DFT results

## half-Heusler PtHfGe in F-43m
MACE-MPA-0 (machine-learned potential) results
lowest optical phonon at the zone centre (negative if imaginary): 155.8 cm⁻¹

## Sc2Al in P63/mmc
DFT (r2SCAN) results
lowest optical phonon at the zone centre (negative if imaginary): 94.35 cm⁻¹
resistivity from phonons at 300 K (in the basal plane): 106.8 μΩ cm
resistivity from phonons at 300 K (along c): 41.62 μΩ cm
electron-phonon coupling constant λ: 0.565
electrons' mean free path at 300 K: 2.161 nm

## monoclinic indium vanadium selenide InVSe4 in P21/c
MACE-MPA-0 (machine-learned potential) results
lowest optical phonon at the zone centre (negative if imaginary): 47.96 cm⁻¹

## orthorhombic SiSn in Imm2
GFN1-xTB (tight binding) results
lowest optical phonon at the zone centre (negative if imaginary): 43.50 cm⁻¹

## rhombohedral titanium vanadium molybdenum carbide TiVMoC2 in R3m
DFT (r2SCAN) results
lowest optical phonon at the zone centre (negative if imaginary): 151.9 cm⁻¹

## tetragonal yttrium scandium indium nitride YScIn2N4 in P4mm
PET-OMat-S (machine-learned potential) results
lowest optical phonon at the zone centre (negative if imaginary): 92.68 cm⁻¹

## macedonite (TiPbO3)
DFT (PBEsol) results
lowest optical phonon at the zone centre (negative if imaginary): 89.31 cm⁻¹
mean lattice thermal conductivity at 300 K: 4.591 W/(m K)
lattice thermal conductivity across the c axis at 300 K: 5.344 W/(m K)
lattice thermal conductivity along the c axis at 300 K: 3.086 W/(m K)
mean lattice thermal conductivity at 300 K with a single isotope of each element: 4.601 W/(m K)
experiment: thermal conductivity 2 W/(m K) (single crystal)

## A-type Sc2O3
DFT (PBEsol) results
lowest optical phonon at the zone centre (negative if imaginary): 186.9 cm⁻¹

## alpha-Zr in P63/mmc
DFT (PBE) results
lowest optical phonon at the zone centre (negative if imaginary): 68.34 cm⁻¹

## tetragonal AlB2N3 in I-4m2, (100) in-plane biaxial strain of +0.5%
DFT (PBEsol) results
lowest optical phonon at the zone centre (negative if imaginary): 328.9 cm⁻¹
mean lattice thermal conductivity at 300 K: 175.3 W/(m K)
lattice thermal conductivity across the c axis at 300 K: 202.9 W/(m K)
mean lattice thermal conductivity at 300 K with a single isotope of each element: 187.2 W/(m K)

## hexagonal intermetallic LiPt5 in P6/mmm
PET-OMAD-S (machine-learned potential) results
lowest optical phonon at the zone centre (negative if imaginary): -76.85 cm⁻¹

## ZrN in P63/mmc
DFT (PBEsol) results
lowest optical phonon at the zone centre (negative if imaginary): 179.7 cm⁻¹
resistivity from phonons at 300 K (in the basal plane): 26.23 μΩ cm
resistivity from phonons at 300 K (along c): 7.188 μΩ cm
electron-phonon coupling constant λ: 0.346
electrons' mean free path at 300 K: 10.06 nm
experiment: ZrN (Fm-3m): electron–phonon coupling constant 0.627 (by McMillan's formula from the critical temperature); ZrN (fcc, Fm-3m): resistivity 21 μΩ cm

## rhombohedral B6P in R-3m, (0001) in-plane biaxial strain of +1.2%
DFT (PBEsol) results
lowest optical phonon at the zone centre (negative if imaginary): 322.3 cm⁻¹
mean lattice thermal conductivity at 300 K: 178.1 W/(m K)
lattice thermal conductivity across the c axis at 300 K: 185.0 W/(m K)
lattice thermal conductivity along the c axis at 300 K: 164.2 W/(m K)
mean lattice thermal conductivity at 300 K with a single isotope of each element: 198.8 W/(m K)
experiment: unstrained B6P (boron carbide type, R-3m): thermal conductivity 38 W/(m K) (polycrystal, 300 K)

## purple plague (AuAl2) in Fm-3m
PET-OMat-S (machine-learned potential) results
lowest optical phonon at the zone centre (negative if imaginary): 203.1 cm⁻¹

## orthorhombic barium lead hafnium oxide BaPbHf2O6 in Pmm2
DFT (PBE) results
lowest optical phonon at the zone centre (negative if imaginary): 30.09 cm⁻¹

## cadmoselite (CdSe)
DFT (r2SCAN) results
lowest optical phonon at the zone centre (negative if imaginary): 31.76 cm⁻¹

## WMoSe4 in P-6m2, +1.2% biaxial strain in the (0001) plane
PBE+D3(BJ) results
lowest optical phonon at the zone centre (negative if imaginary): 27.50 cm⁻¹

## hexagonal tantalum niobium germanide TaNbGe2 in P-6m2
DFT (PBEsol) results
lowest optical phonon at the zone centre (negative if imaginary): 55.64 cm⁻¹

## hcp Cd, +0.8% uniaxial deformation along [0001]
PET-OMat-S (machine-learned potential) results
lowest optical phonon at the zone centre (negative if imaginary): 31.23 cm⁻¹

## tetragonal tantalum tungsten germanide TaWGe4 in P4/mmm
PET-MAD-S 1.6 (machine-learned potential) results
lowest optical phonon at the zone centre (negative if imaginary): 119.2 cm⁻¹

## Ti2VCN2 in I4/mmm
PET-OMat-S (machine-learned potential) results
lowest optical phonon at the zone centre (negative if imaginary): 215.3 cm⁻¹

## cubic potassium calcium fluoride KCaF3 in Pm-3m
DFT (PBEsol) results
lowest optical phonon at the zone centre (negative if imaginary): -48.55 cm⁻¹

## hexagonal WC, (0001) in-plane biaxial strain of +1%
DFT (PBEsol) results
lowest optical phonon at the zone centre (negative if imaginary): 578.0 cm⁻¹
resistivity from phonons at 300 K (in the basal plane): 11.21 μΩ cm
resistivity from phonons at 300 K (along c): 13.51 μΩ cm
electron-phonon coupling constant λ: 0.158
electrons' mean free path at 300 K: 23.09 nm
experiment: unstrained WC (WC type, P-6m2): resistivity 19.2 μΩ cm; unstrained WC (δ-WC, hexagonal, P-6m2): resistivity 20 μΩ cm

## anatase (TiO2)
GFN1-xTB (tight binding) results
lowest optical phonon at the zone centre (negative if imaginary): -75.57 cm⁻¹

## hexagonal lithium iodide LiI in P63mc, [11-20]–[0001] shear strain: +1.5%
DFT (PBEsol) results
lowest optical phonon at the zone centre (negative if imaginary): 28.95 cm⁻¹

## orthorhombic iron arsenide FeAs2 in Pnnm, at a pressure of 20 GPa
DFT (PBEsol) results
lowest optical phonon at the zone centre (negative if imaginary): 136.9 cm⁻¹
mean lattice thermal conductivity at 300 K: 65.99 W/(m K)
mean lattice thermal conductivity at 300 K with a single isotope of each element: 66.47 W/(m K)

## Cd2Zn2STe3 in Cm
PET-OMAD-S (machine-learned potential) results
lowest optical phonon at the zone centre (negative if imaginary): 31.34 cm⁻¹

## trigonal barium gallium hydride BaGa2H2 in P-3m1
DFT (PBEsol) results
lowest optical phonon at the zone centre (negative if imaginary): 102.3 cm⁻¹

## trigonal Ge5Si3 in P3m1, +1.2% uniaxial deformation along [1-100]
GFN1-xTB (tight binding) results
lowest optical phonon at the zone centre (negative if imaginary): 44.72 cm⁻¹

## hafnium zirconium oxide HfZrO4 in Cmmm, (001) plane strained biaxially by +3%, remaining dimensions unchanged
DFT (PBEsol) results
lowest optical phonon at the zone centre (negative if imaginary): 104.7 cm⁻¹
mean electronic relative permittivity: 4.916
long-wavelength refractive index (mean over directions): 2.217

## beta-Sn in I41/amd
GFN1-xTB (tight binding) results
lowest optical phonon at the zone centre (negative if imaginary): -57.52 cm⁻¹

## rhombohedral MnCdSeTe in R-3m
PET-OMat-S (machine-learned potential) results
remark: doubtful: it relaxed to a cell whose proportions differ from the given one's by over 8%
lowest optical phonon at the zone centre (negative if imaginary): 31.76 cm⁻¹